{"formula": "Cu2Se", "sg": "Pn-3m", "measured": "Cu2Se (F-43m): volume = 16.60 Å³/atom (diffraction)", "xc": "BLYP", "volume [Å³ per atom]": 26}
{"formula": "ScZr5Al3", "sg": "P63/mcm", "xc": "r²SCAN", "magnetization [T]": 0.061, "degree of spin polarisation at the Fermi energy [%]": 11}
{"formula": "TiNiGa", "sg": "P-62m", "case": "+1% biaxial strain parallel to (10-10)", "xc": "GGA-PBEsol", "computed electronic band gap [eV]": 0.0}
{"formula": "RbCu3S2", "sg": "C2/m", "xc": "r²SCAN", "static dielectric constant κ": 13}
{"formula": "chalcopyrite LiInTe2", "sg": "I-42d", "xc": "r²SCAN+rVV10 and r²SCAN", "elastic stiffness constant C11 [GPa]": 36.0, "elastic stiffness constant C12 [GPa]": 21.2, "elastic stiffness constant C13 [GPa]": 24.4, "elastic stiffness constant C33 [GPa]": 40.3, "elastic stiffness constant C44 [GPa]": 17.0, "elastic stiffness constant C66 [GPa]": 14.4}
{"formula": "Zr2Pt2In", "sg": "P4/mbm", "xc": "r²SCAN", "main component V_zz of the EFG tensor at Zr [×10²¹ V/m²]": 8.62, "EFG asymmetry parameter η at the Zr site": 0.44, "Zr NQCC (absolute value) [MHz]": 36.7, "Zr NQR frequency ν_NQR (highest line) [MHz]": 10.6, "main component V_zz of the EFG tensor at In [×10²¹ V/m²]": 8.06, "EFG asymmetry parameter η at the In site": 0.00}
{"formula": "Ti2AlSb3", "sg": "P-4m2", "case": "(113) surface", "xc": "r²SCAN", "work function [eV]": 4.4}
{"formula": "Li4MnW3O12", "sg": "P2", "xc": "r²SCAN+U", "NN W–O separation [Å]": 1.81, "NN Li–O separation [Å]": 1.87, "NN Mn–O separation [Å]": 2.09}
{"formula": "CrPd2O6", "sg": "C2/m", "case": "sheet, 3 layers", "xc": "rVV10", "energy of cleavage [J/m²]": 0.5}
{"formula": "TiO2-II", "measured": "TiO2 (phase not stated): static permittivity = 96 (ceramic)", "xc": "GGA-PBEsol", "static dielectric constant κ": 68}
{"formula": "Li3YBr4Cl2", "sg": "C2", "xc": "r²SCAN+rVV10", "NN Li–Cl separation [Å]": 2.54, "NN Y–Cl separation [Å]": 2.65, "NN Li–Br separation [Å]": 2.67}
{"formula": "CuPN2", "sg": "I-42d", "case": "P 2p3/2 core level", "xc": "HSE", "VBM-referenced binding energy (BE) [eV]": 132.00}
{"formula": "Zr2Pd2AlSb", "sg": "I-42d", "xc": "r²SCAN + SOC", "remark": "The undoped crystal's own electrons and holes change the coefficient by 10 μV/K or more up to 10¹⁹ per cm³ at 600 K and up to 10²⁰ at 900 K, and the second set's often at heavier doping and lower temperature too. Those values, of which some even have their sign reversed, hang on the gap, and on giving electrons and holes the same relaxation time. HSE06 gives these bands a gap of 0.79 eV", "intrinsic Seebeck coefficient along the a axis at 600 K [uV/K]": -228, "intrinsic Seebeck coefficient along the a axis at 900 K [uV/K]": -195, "S_c (undoped, 600 K) [uV/K]": -508, "S_c (undoped, 900 K) [uV/K]": -366}
{"formula": "AgCuO2", "sg": "P2/m", "measured": "AgCuO2 (R-3m): volume = 12.39 Å³/atom (diffraction)", "xc": "r²SCAN+U", "volume [Å³ per atom]": 13}
{"formula": "NiMnV2O7", "sg": "C2", "xc": "r²SCAN+U and HSE06", "ν of the strongest IR band [cm-1]": 758, "absolute infrared intensity of the most intense band [km/mol]": 3242, "sum of infrared (IR) band intensities [km/mol]": 13953, "highest infrared-active longitudinal optical mode frequency [cm-1]": 1001}
{"formula": "Hf2NiAs", "sg": "P2_1/m", "xc": "r²SCAN", "absorptive part ε_2 of the interband dielectric function averaged from 800 to 2500 nm": 33}
{"formula": "Zr4Ga3Si5", "sg": "Cm", "xc": "PET-OMat-S (machine-learned potential)", "frequency of the lowest Γ-point optical mode (negative values denote imaginary frequencies) [cm-1]": 102.2}
{"formula": "LuZr3Al8", "sg": "P3m1", "xc": "HSE", "DOS within ~0.4 eV of E_F [states/eV per atom]": 0.312}
{"formula": "AlPS4", "sg": "P-42c", "xc": "r²SCAN+rVV10", "electron effective mass [mₑ]": 1.30}
{"formula": "Ta2Co3Cu", "sg": "R-3m", "case": "strained +2.25% in shear between [0001] and [1-100]", "xc": "HSE", "frequency of the lowest Γ-point optical mode (negative values denote imaginary frequencies) [cm-1]": -52.82}
{"formula": "Ag2Au2Ga", "sg": "Cmcm", "xc": "r²SCAN", "main component V_zz of the EFG tensor at Ga [×10²¹ V/m²]": 7.00, "EFG asymmetry parameter η at the Ga site": 0.39, "Ga NQCC (absolute value) [MHz]": 29.0, "Ga NQR frequency ν_NQR (highest line) [MHz]": 14.9}
{"formula": "Ba2Sn3O8", "sg": "C2/m", "case": "Al incorporated on the Sn sublattice, Wyckoff position 2a (0, 0, 0)", "xc": "r²SCAN with HSE06 band edges", "number of unpaired spins in charge state +1": 0.00, "number of unpaired spins in charge state 0": 1, "number of unpaired spins in charge state -1": 0.00}
{"formula": "ZrNb4", "sg": "C2/m", "xc": "GGA-PBEsol", "frequency of the lowest Γ-point optical mode (negative values denote imaginary frequencies) [cm-1]": 58.06}
{"formula": "CrFe7", "sg": "Fm-3m", "xc": "r²SCAN", "computed electronic band gap [eV]": 0.0}